Simulation summary

When ZnS (F-43m) is measured, the linear thermal expansion coefficient is 6.7 10⁻⁶/K (sphalerite, 313 K), the Grüneisen parameter is -0.14 (zincblende, low-temperature limit, from thermal expansion), the heat capacity is 47.2 J/(mol K) (cubic, single crystal, 298 K) and the standard entropy is 57.5 J/(mol K) (sphalerite, 298 K). We ran DFT (PBEsol) on zinc-blende ZnS and found that its mean linear thermal expansion coefficient at 300 K is 6.710 10⁻⁶/K, its mean Grüneisen parameter at 300 K is 0.824, its heat capacity at constant pressure at 300 K is 45.18 J/(mol K) and its entropy at 298.15 K is 58.56 J/(mol K).

We ran PET-OMAD-S (machine-learned potential) on MoTi in Pm-3m, #221 and found that its mean linear thermal expansion coefficient at 300 K is 9.345 10⁻⁶/K, its mean Grüneisen parameter at 300 K is 1.773, its heat capacity at constant pressure at 300 K is 47.52 J/(mol K) and its entropy at 298.15 K is 64.72 J/(mol K).

When ordered SrTe0.5S0.5 in P4/mmm, #123 is calculated with PET-OMAD-S (machine-learned potential), the mean linear thermal expansion coefficient at 300 K is 19.20 10⁻⁶/K, the mean Grüneisen parameter at 300 K is 1.993, the heat capacity at constant pressure at 300 K is 50.10 J/(mol K) and the entropy at 298.15 K is 84.44 J/(mol K).

When B1 ScAs (under 15 GPa pressure) is calculated with DFT (PBEsol), the mean linear thermal expansion coefficient at 300 K is 6.124 10⁻⁶/K, the mean Grüneisen parameter at 300 K is 1.280, the heat capacity at constant pressure at 300 K is 45.28 J/(mol K) and the entropy at 298.15 K is 51.38 J/(mol K).

Experiment gives Ta (Im-3m) at ambient pressure a linear thermal expansion coefficient of 6.5 10⁻⁶/K (300 K, experiment column), a Grüneisen parameter of 1.75 (from cV/beta extrapolated to 0 K) and a standard entropy of 41.5 J/(mol K) (298 K). Experiment gives Ta (bcc, Im-3m) at ambient pressure a heat capacity of 25.7 J/(mol K) (293 K). When α-Ta (under 12 GPa pressure) is calculated with DFT (PBEsol), the mean linear thermal expansion coefficient at 300 K is 5.429 10⁻⁶/K, the mean Grüneisen parameter at 300 K is 1.654, the heat capacity at constant pressure at 300 K is 25.16 J/(mol K) and the entropy at 298.15 K is 38.90 J/(mol K).

In the lab, CdSe (P63mc) shows a linear thermal expansion coefficient of 3.8 10⁻⁶/K (300 K) and a heat capacity of 49.8 J/(mol K) (300 K). In the lab, CdSe (hexagonal, P63mc) shows a standard entropy of 83.3 J/(mol K) (298 K). When zinc-blende CdSe is calculated with DFT (PBEsol), the mean linear thermal expansion coefficient at 300 K is 3.867 10⁻⁶/K, the mean Grüneisen parameter at 300 K is 0.428, the heat capacity at constant pressure at 300 K is 48.20 J/(mol K) and the entropy at 298.15 K is 86.22 J/(mol K).

We ran PET-OMAD-S (machine-learned potential) on Mg4K4Sb3P in I4mm, #107 and found that its mean linear thermal expansion coefficient at 300 K is 23.93 10⁻⁶/K, its mean Grüneisen parameter at 300 K is 1.199, its heat capacity at constant pressure at 300 K is 292.7 J/(mol K) and its entropy at 298.15 K is 457.6 J/(mol K).

When GeTe (R3m) at ambient pressure is measured, the linear thermal expansion coefficient is 23 10⁻⁶/K (298 K), the heat capacity is 52.51 J/(mol K) (298 K) and the standard entropy is 21.5 cal/(mol K) (298 K). We ran PET-OMAD-S (machine-learned potential) on α-GeTe in R3m, #160 (under 4.5 GPa pressure) (remark: doubtful) and found that its mean linear thermal expansion coefficient at 300 K is 11.81 10⁻⁶/K, its thermal expansion coefficient across the c axis at 300 K is 12.63 10⁻⁶/K, its thermal expansion coefficient along the c axis at 300 K is 10.16 10⁻⁶/K, its mean Grüneisen parameter at 300 K is 1.586, its heat capacity at constant pressure at 300 K is 49.38 J/(mol K) and its entropy at 298.15 K is 83.72 J/(mol K).

We ran DFT (PBEsol) on ordered Al0.75In0.25Sb in P-43m, #215 and found that its mean linear thermal expansion coefficient at 300 K is 4.274 10⁻⁶/K, its mean Grüneisen parameter at 300 K is 0.520, its heat capacity at constant pressure at 300 K is 46.42 J/(mol K) and its entropy at 298.15 K is 72.02 J/(mol K).

Measurements on PbSe (Fm-3m) at ambient pressure find a heat capacity of 50.2 J/(mol K) (298.15 K, evaluated compilation) and a standard entropy of 102.5 J/(mol K) (298 K). Measurements on PbSe (NaCl type, Fm-3m) at ambient pressure find a linear thermal expansion coefficient of 20 10⁻⁶/K and a Grüneisen parameter of 1.65. When rock-salt PbSe in Fm-3m, #225 (under 4 GPa pressure) is calculated with DFT (PBE), the mean linear thermal expansion coefficient at 300 K is 13.48 10⁻⁶/K, the mean Grüneisen parameter at 300 K is 1.771, the heat capacity at constant pressure at 300 K is 50.06 J/(mol K) and the entropy at 298.15 K is 97.26 J/(mol K).

In the lab, Ga2ZnTe4 (phase not stated) shows a heat capacity of 174.8 J/(mol K) (300 K, smoothed values). We ran PET-OMAD-S (machine-learned potential) on defect chalcopyrite Ga2ZnTe4 and found that its mean linear thermal expansion coefficient at 300 K is 10.32 10⁻⁶/K, its mean Grüneisen parameter at 300 K is 0.751, its heat capacity at constant pressure at 300 K is 169.54 J/(mol K) and its entropy at 298.15 K is 296.87 J/(mol K).

When Na2S (Fm-3m) is measured, the heat capacity is 82.8 J/(mol K) (298 K) and the standard entropy is 98 J/(mol K) (298 K). When cubic Na2S is calculated with PET-OMAD-S (machine-learned potential), the mean linear thermal expansion coefficient at 300 K is 32.15 10⁻⁶/K, the mean Grüneisen parameter at 300 K is 1.609, the heat capacity at constant pressure at 300 K is 73.98 J/(mol K) and the entropy at 298.15 K is 97.59 J/(mol K).

Experiment gives TaC (B1, Fm-3m) at ambient pressure a heat capacity of 36.8 J/(mol K) (298 K). Experiment gives TaC (Fm-3m) at ambient pressure a linear thermal expansion coefficient of 6.46 10⁻⁶/K and a standard entropy of 10.1 cal/(mol K) (298 K). We ran PET-OMAD-S (machine-learned potential) on cubic TaC (under 2 GPa pressure) and found that its mean linear thermal expansion coefficient at 300 K is 6.310 10⁻⁶/K, its mean Grüneisen parameter at 300 K is 2.139, its heat capacity at constant pressure at 300 K is 37.04 J/(mol K) and its entropy at 298.15 K is 46.82 J/(mol K).

Measurements on AlCo (Pm-3m) find a standard entropy of 54.4 J/(mol K) (cubic, 298 K). When B2 AlCo in Pm-3m, #221 is calculated with DFT (PBEsol), the mean linear thermal expansion coefficient at 300 K is 9.143 10⁻⁶/K, the mean Grüneisen parameter at 300 K is 1.672, the heat capacity at constant pressure at 300 K is 43.86 J/(mol K) and the entropy at 298.15 K is 42.08 J/(mol K).

Measurements on Au (Fm-3m) find a linear thermal expansion coefficient of 14.2 10⁻⁶/K (298 K, CRC Handbook value), a Grüneisen parameter of 3.04 (from cV/beta extrapolated to 0 K), a heat capacity of 25.6 J/(mol K) (300 K) and a standard entropy of 11.32 cal/(mol K) (298.16 K, calorimetry). We ran PET-OMAD-S (machine-learned potential) on Au and found that its mean linear thermal expansion coefficient at 300 K is 16.79 10⁻⁶/K, its mean Grüneisen parameter at 300 K is 3.369, its heat capacity at constant pressure at 300 K is 25.78 J/(mol K) and its entropy at 298.15 K is 48.51 J/(mol K).

When InTi3N4 in Pm-3m, #221 is calculated with DFT (PBEsol), the mean linear thermal expansion coefficient at 300 K is 9.059 10⁻⁶/K, the mean Grüneisen parameter at 300 K is 2.163, the heat capacity at constant pressure at 300 K is 162.56 J/(mol K) and the entropy at 298.15 K is 156.40 J/(mol K).

Measurements on Be (P63/mmc) find a linear thermal expansion coefficient of 12 10⁻⁶/K (at STP), a Grüneisen parameter of 1.2, a heat capacity of 16.4 J/(mol K) (hcp, 298 K) and a standard entropy of 9.44 J/(mol K) (alpha (hcp), 298.15 K). We ran DFT (PBEsol) on Be in P6_3/mmc, #194 and found that its mean linear thermal expansion coefficient at 300 K is 9.976 10⁻⁶/K, its mean Grüneisen parameter at 300 K is 1.131, its heat capacity at constant pressure at 300 K is 15.71 J/(mol K) and its entropy at 298.15 K is 8.786 J/(mol K).

When ZnSe (F-43m) is measured, the linear thermal expansion coefficient is 7.8 10⁻⁶/K (polycrystal, CVD), the Grüneisen parameter is 0.75 (high-temperature value, thermal expansion), the heat capacity is 49 J/(mol K) (sphalerite) and the standard entropy is 71.94 J/(mol K) (α, 298.15 K, third law, selected value, low-temperature heat capacity). When ZnSe is calculated with PET-OMAD-S (machine-learned potential), the mean linear thermal expansion coefficient at 300 K is 6.957 10⁻⁶/K, the mean Grüneisen parameter at 300 K is 0.744, the heat capacity at constant pressure at 300 K is 47.54 J/(mol K) and the entropy at 298.15 K is 72.46 J/(mol K).

We ran DFT (PBEsol) on YLu3Ni4Sb4 in P-43m and found that its mean linear thermal expansion coefficient at 300 K is 10.34 10⁻⁶/K, its mean Grüneisen parameter at 300 K is 1.652, its heat capacity at constant pressure at 300 K is 290.4 J/(mol K) and its entropy at 298.15 K is 422.4 J/(mol K).

As measured, BN (F-43m) has a linear thermal expansion coefficient of 1.15 10⁻⁶/K (300 K, handbook value) and a heat capacity of 16 J/(mol K) (at 300 K). As measured, BN (phase not stated) has a standard entropy of 14.8 J/(mol K) (298 K). We ran PET-OMAD-S (machine-learned potential) on zinc-blende BN and found that its mean linear thermal expansion coefficient at 300 K is 1.779 10⁻⁶/K, its mean Grüneisen parameter at 300 K is 0.805, its heat capacity at constant pressure at 300 K is 17.068 J/(mol K) and its entropy at 298.15 K is 7.202 J/(mol K).

We ran DFT (PBEsol) on BeZnSe2 in P-4m2 and found that its mean linear thermal expansion coefficient at 300 K is 7.312 10⁻⁶/K, its mean Grüneisen parameter at 300 K is 0.856, its heat capacity at constant pressure at 300 K is 88.04 J/(mol K) and its entropy at 298.15 K is 115.36 J/(mol K).

As measured, InP (F-43m) has a linear thermal expansion coefficient of 4.5 10⁻⁶/K (300 K), a Grüneisen parameter of 0.6 (high-temperature value, thermal expansion), a heat capacity of 45.2 J/(mol K) (zincblende, 298 K) and a standard entropy of 59.8 J/(mol K) (298 K). When zinc-blende InP in F-43m is calculated with DFT-LDA, the mean linear thermal expansion coefficient at 300 K is 4.089 10⁻⁶/K, the mean Grüneisen parameter at 300 K is 0.578, the heat capacity at constant pressure at 300 K is 45.12 J/(mol K) and the entropy at 298.15 K is 63.72 J/(mol K).

We ran PET-OMAD-S (machine-learned potential) on ordered Mg0.25Cd0.75Te in Cm, #8 and found that its mean linear thermal expansion coefficient at 300 K is 4.195 10⁻⁶/K, its mean Grüneisen parameter at 300 K is 0.413, its heat capacity at constant pressure at 300 K is 48.36 J/(mol K) and its entropy at 298.15 K is 91.56 J/(mol K).

As measured, BaO (Fm-3m) has a linear thermal expansion coefficient of 12.8 10⁻⁶/K (NaCl type, mean coefficient on heating, labelled alpha-1000), a Grüneisen parameter of 1.555 (rock salt, 280 K), a heat capacity of 11.34 cal/(mol K) (298 K) and a standard entropy of 72.07 J/(mol K) (298 K). When rock-salt BaO in Fm-3m, #225 is calculated with PET-OMAD-S (machine-learned potential), the mean linear thermal expansion coefficient at 300 K is 17.94 10⁻⁶/K, the mean Grüneisen parameter at 300 K is 2.078, the heat capacity at constant pressure at 300 K is 48.72 J/(mol K) and the entropy at 298.15 K is 74.94 J/(mol K).